Computed values

Formula & Symmetry & Method & Result & experiment \\
\hline
tetragonal Y$_{3}$MnGa$_{12}$ & P4/mmm & DFT-r2SCAN & magnetisation 0.15 T; spin polarisation at Fermi level -17 % & - \\
tetragonal CaCrNiAs$_{2}$ & I-4m2 & DFT-r2SCAN & magnetisation 0.26 T; spin polarisation at Fermi level 69 % & - \\
monoclinic TlCu$_{2}$O$_{2}$(SeO$_{4}$)$_{2}$ & C2/m & DFT-r2SCAN & magnetisation 0.052 T; spin polarisation at Fermi level -100 % & - \\
trigonal GdAl$_{2}$Si$_{2}$ & P-3m1 & DFT-r2SCAN & magnetisation 0.83 T; spin polarisation at Fermi level 18 % & - \\
Eu2MgNpO6 & C2/m & r2SCAN+U & magnetisation 1.29 T; spin polarisation at Fermi level 100 % & - \\
monoclinic Pb$_{2}$InPuBr$_{8}$ & P2/m & r2SCAN+rVV10 & magnetisation 0.13 T & - \\
triclinic Fe$_{3}$Co & P-1 & DFT-r2SCAN & magnetisation 2.49 T; spin polarisation at Fermi level -20 % & Fe3Co (phase not stated): saturation magnetisation 2.504 T (298 K) \\
tetragonal TiTaAu$_{4}$ & P4/mmm & DFT-r2SCAN & magnetisation 0.12 T; spin polarisation at Fermi level 1 % & - \\
tetragonal Fe$_{2}$NiB & I-4 & DFT-r2SCAN & magnetisation 1.67 T; spin polarisation at Fermi level -52 % & - \\
tetragonal Ti$_{2}$NiIr$_{2}$AuAl$_{2}$ & P-4m2 & DFT-r2SCAN & magnetisation 0.10 T; spin polarisation at Fermi level 37 % & - \\
tetragonal Hf$_{4}$NiIr$_{3}$ & I4/mmm & DFT-r2SCAN & magnetisation 0.028 T; spin polarisation at Fermi level -6 % & - \\
rhombohedral GdNi$_{3}$ & R-3m & DFT-r2SCAN & magnetisation 1.34 T; spin polarisation at Fermi level 37 % & saturation moment per atom 1.655 μB (polycrystal, 2 K, SQUID hysteresis loops) \\